Simulation summary

monoclinic Rb2 Sc1 Tb1 Te4 [P2/m], Fe replacing Sc (Fe_Sc) by r2SCAN+rVV10 with HSE06 band edges -> FWHM at room temperature of the luminescence from electron capture by a centre of charge 0 0.26 eV
monoclinic Fe1 Nb2 Se4 [C2/m] by DFT (r2SCAN) -> first-neighbor distance r(Fe–Se) 2.52 Å, first-neighbor distance r(Nb–Se) 2.58 Å
amorphous Y40O60, Zn replacing Y (Zn_Y), arithmetic mean over sites by hybrid DFT (HSE06) (remark: this method failed its lab check; a learned potential made the glass) -> (0/-) CTL above the VBM 0.87 eV, (0/-) CTL below the CBM 4.33 eV
rhombohedral Sr4 Te3 [R-3m] by DFT (r2SCAN) -> formation energy per atom -1.7 eV atom⁻¹
InAl7N8 [Cm], electrons by r2SCAN + spin-orbit coupling -> maximum S²σ/τ at room temperature 2.2 ×10¹⁰ W/(m K² s), maximum S²σ/τ at 600 K 6.1 ×10¹⁰ W/(m K² s), maximum S²σ/τ at 900 K 11 ×10¹⁰ W/(m K² s)
B33 NiTi [Cmcm], (001)-plane biaxial strain: -1% by DFT (r2SCAN) -> lowest q = 0 optical phonon frequency ν_opt (minus sign if imaginary) 157.9 cm⁻¹
tetragonal O4 Sn2 Ti1 [P42/mbc] by DFT (PBEsol) -> mass per unit volume 5.46 g cm⁻³, ΔE vs. competing phases 8 meV atom⁻¹
monoclinic Ag5 Ga1 Te6 [C2/m] by r2SCAN+rVV10 -> small-sphere absorption in water over the 400–700 nm range 25 μm²/μm³, small-sphere absorption in water over the 700–1350 nm range 6.8 μm²/μm³
monoclinic Rh1 Ta2 Te6 [C2/m] by hybrid DFT (HSE06) -> calculated E_gap 0.0 eV
2H-VSe2 [P63/mmc] by r2SCAN+rVV10 -> V/N 20 Å3/atom
Ba2Pd3 [Cmce] by DFT (r2SCAN) -> ρλ product along the least favorable axis 62.0 ×10⁻¹⁶ Ω m²
monoclinic C3 Cu3 Mo4 Y2 [C2/c] by DFT (r2SCAN) -> Drude plasma energy ħΩ_p 2.27 eV, vF,rms 2.38 ×10⁵ m/s, figure of merit ρ0λ 24.4 ×10⁻¹⁶ Ω m², ħω_p,min 1.85 eV, maximum plasma frequency 2.49 eV, best-axis ρλ 20.4 ×10⁻¹⁶ Ω m²
trigonal As1 In2 N1 [P3m1] by rSCAN -> density of electronic states g(E) within roughly 0.2 eV on either side of the Fermi level 0.160 states/eV per atom, avg. Fermi velocity vF 3.747 10⁵ m/s
monoclinic As2 Mg1 S4 [C2/m] by r2SCAN+rVV10 -> effective mass of electrons 0.38 m_e
Ga2GeSb [I-42d] by r2SCAN+rVV10 -> Re(ε) at 633 nm 2.5, Im(ε) at 633 nm 3.1
orthorhombic Pa1 Ru2 Y2 [Fdd2] by DFT (r2SCAN) -> mass per unit volume 8.85 g cm⁻³, ΔE vs. competing phases 42 meV atom⁻¹, cohesive energy Ec 5.94 eV atom⁻¹, density of states at the Fermi energy 1.08 per eV per atom
amorphous Cu56Ca32B12 by DFT (r2SCAN) (remark: a learned potential made the glass) -> dens. 4.51 g cm⁻³
monoclinic Ca1 Mo1 O6 Sr2 [C2/m] by DFT (r2SCAN) -> shear modulus 52.6 GPa, Young's modulus of elasticity 138 GPa, transverse contraction ratio 0.32, mass per unit volume 4.89 g cm⁻³, bulk modulus under hydrostatic loading 124 GPa, universal anisotropy factor AU 0.84
orthorhombic Al1 As3 Sr3 [Cmce], p-type transport by r2SCAN + spin-orbit coupling (remark: The undoped crystal's own electrons and holes change the coefficient by 10 μV/K or more up to 10¹⁸ per cm³ at 900 K, and the second set's often at heavier doping and lower temperature too. Those values hang on the gap, and on giving electrons and holes the same relaxation time. r2SCAN usually makes a gap too narrow. HSE06 gives these bands a gap of 1.52 eV) -> absolute Seebeck coefficient S(T = 600 K) at doping level N = 1e+18 cm⁻³ 648 μV K⁻¹, absolute Seebeck coefficient S(T = 600 K) at doping level N = 1e+19 cm⁻³ 450 μV K⁻¹, absolute Seebeck coefficient S(T = 600 K) at doping level N = 1e+20 cm⁻³ 261 μV K⁻¹, absolute Seebeck coefficient S(T = 600 K) at doping level N = 1e+21 cm⁻³ 106 μV K⁻¹
monoclinic H8 Ir1 O8 Sr2(100) surface [P21/c], outermost layer H (out of OH), subsurface O, H, O (out of OH) and Sr by DFT (r2SCAN) -> surface formation energy 0.4 J m-2
orthorhombic Pd1 Si2 Ti2 [Immm] by r2SCAN+SOC -> formation energy per atom -0.8 eV atom⁻¹
CsCl-type YbPd (111)/trigonal SrMg2Sb2 (0001) interface by r2SCAN+rVV10 -> d_min (film–substrate) 2.73 Å
amorphous HfSiO4, interstitial H, mean over sites, Fermi level at the valence band's top, against H2 molecules by hybrid DFT (HSE06) (remark: this method failed its lab check; a learned potential made the glass; the carrier often lies away from the defect) -> defect formation enthalpy in charge state 0 1.63 eV
Nb2Ta3V [R-3m] by hybrid DFT (HSE06) -> formation energy per atom 0.1 eV atom⁻¹
cubic As2 Sn1 [Pa-3] by r2SCAN+rVV10 -> single-crystal elastic constant C11 86.9 GPa, single-crystal elastic constant C12 54.9 GPa, single-crystal elastic constant C44 35.6 GPa
MgHg2ZnSe4 [R3m] by r2SCAN+SOC -> V/N 27 Å3/atom
tetragonal Ni1 Pt1 Rh6 [P4/mmm] by DFT (r2SCAN) -> Drude plasma energy ħΩ_p 6.68 eV, vF,rms 4.42 ×10⁵ m/s, figure of merit ρ0λ 5.42 ×10⁻¹⁶ Ω m², ħω_p,min 6.15 eV, maximum plasma frequency 6.93 eV, best-axis ρλ 5.08 ×10⁻¹⁶ Ω m²
Ca3ZnMnO6 [R-3c] by r2SCAN+U -> Neel temperature 16 K, mean-field estimate of the ordering temperature 25 K, Weiss temperature θW -20 K, energy span of the magnon dispersion 4.6 meV, maximum magnon propagation speed 2.7 km s⁻¹, min. magnon speed 1.3 km s⁻¹; vs experiment: Néel temperature = 25 K (by susceptibility and heat capacity, on a polycrystal), Curie-Weiss temperature = -47 K (from a Curie–Weiss fit), highest magnon energy = 5 meV (roughly, at 5 K, by inelastic neutron scattering, on a powder)
tetragonal Ag4 S5 Te1 [I4/m] by hybrid DFT (HSE06) -> calculated E_gap 0.0 eV
orthorhombic S3 Y2 [Pnma], Cl replacing S (Cl_S), 4c site (0.27, 0.25, 0.19), most favorable growth conditions for this defect by r2SCAN with HSE06 band edges (remark: Its formation energy is below zero at every Fermi level, so either the crystal takes up this defect in bulk, or a competing phase that would limit it isn't listed) -> defect formation energy at the valence band maximum (q = +1) -1.71 eV, defect formation energy at the valence band maximum (q = 0) -0.28 eV
rhombohedral In2 Ir3 S2 [R-3m] by DFT (r2SCAN) -> single-crystal elastic constant C11 249 GPa, single-crystal elastic constant C12 98.4 GPa, single-crystal elastic constant C13 73.4 GPa, single-crystal elastic constant C33 196 GPa, single-crystal elastic constant C44 52.6 GPa, single-crystal elastic constant C14 -7.2 GPa
orthorhombic B1 Fe1 O3 [Pnma] by r2SCAN+U -> avg. spin mag. moment per Fe (own + induced) 5 μ_B